cotunnite-type BaBr2: calculated and measured properties

Entropy at 300 K. Experiment gives 146 J/(mol K) (standard entropy, 298 K), 148.5 J/(mol K) (standard entropy, 298.15 K), 146 J/(mol K) (standard entropy, 298 K) and 35 cal/(mol K) (standard entropy, 298 K). Calculations give 148.9 J/(K mol BaBr2) with GGA-PBEsol.

Cohesive energy. In the lab it is 4.04 eV per atom (heats of formation) and 275.8 kcal/mol, or 3.987 eV per atom. Calculations give 4.24 eV/atom with diffusion Monte Carlo on cohesion (with LDA's fixed nodes), 3.95 eV/atom with the RPA on formation and cohesion (on r2SCAN's orbitals), 3.95 eV/atom with RPA, on the r2SCAN+rVV10 structure, 4.29 eV/atom with r2SCAN+rVV10, 3.79 eV/atom with GGA-PBE, 4.11 eV/atom with r²SCAN, 4.22 eV/atom with diffusion Monte Carlo, on the r2SCAN+rVV10 structure and 4.15 eV/atom with AFQMC, on the r2SCAN+rVV10 structure.

Density. Measurements give 4781 kg/m³, or 4.781 g/cm³ (297 K), 4.78 g/cm³ (printed as specific gravity), 4.79 g/cm³ (orthorhombic, 298 K) and 4.8 g/cm³ (298 K). Calculations give 4.76 g/cm³ with r²SCAN, 5.023 g/cm³ with GGA-PBEsol, 4.9 g/cm³ with rev-vdW-DF2, 4.9 g/cm³ with r2SCAN+rVV10 and 4.64 g/cm³ with GGA-PBE.

Bulk modulus. Measurements give 38.6 GPa. Calculations give 27 GPa with r²SCAN, 28.16 GPa with GGA-PBEsol and 30.8 GPa with r2SCAN+rVV10.

Formation energy. Experiment gives -757.2 kJ/mol, or -2.616 eV/atom (formation enthalpy, quoted from a thermochemical compilation), -754.5 kJ/mol, or -2.607 eV/atom (formation enthalpy, C23, 298 K), -757.7 kJ/mol, or -2.618 eV/atom (formation enthalpy, single crystal, 298.15 K, solution calorimetry) and -758 kJ/mol, or -2.62 eV/atom (formation enthalpy, PbCl2 type). Calculations give -2.57 eV/atom with the RPA on formation and cohesion (on r2SCAN's orbitals), -2.396 eV/atom with GGA-PBEsol, -2.663 eV/atom with r2SCAN0, -2.543 eV/atom with HSE06+D3, -2.591 eV/atom with PET-OMATPES (a learned potential that was trained on r2SCAN), at its own relaxed structure and not DFT's, -2.473 eV/atom with PBE0, -2.28 eV/atom with LDA, -2.329 eV/atom with BEEF-vdW, with its ensemble's spread, -2.558 eV/atom with r2SCAN+D4, -2.547 eV/atom with r²SCAN, -2.557 eV/atom with r2SCAN+rVV10, -2.45 eV/atom with HSE, -2.53 eV/atom with LAK and -2.245 eV/atom with GGA-PBE.

Heat capacity at 300 K. In the lab it is 74 J/(mol K) (heat capacity, 298 K), 77 J/(mol K) (heat capacity, 298 K) and 17.81 cal/(mol K) (heat capacity, 298 K). Calculations give 77.1 J/(K mol BaBr2) with GGA-PBEsol.

Volume. Experiment gives 33.90 Å³/atom (diffraction). Calculations give 35.47 Å³/atom with GGA-PBE, 33.84 Å³/atom with r2SCAN+D3, 33.56 Å³/atom with rev-vdW-DF2, 32.96 Å³/atom with vdW-DF-cx, 32.76 Å³/atom with GGA-PBEsol, 34.23 Å³/atom with revTPSS, 34.93 Å³/atom with HSE, 34.56 Å³/atom with r²SCAN, 33.22 Å³/atom with vdW-DF3-opt2, 39.16 Å³/atom with RPBE, 31.2 Å³/atom with LDA, 33.93 Å³/atom with optB88-vdW, 34.86 Å³/atom with PBE0 and 36.99 Å³/atom with vdW-DF2.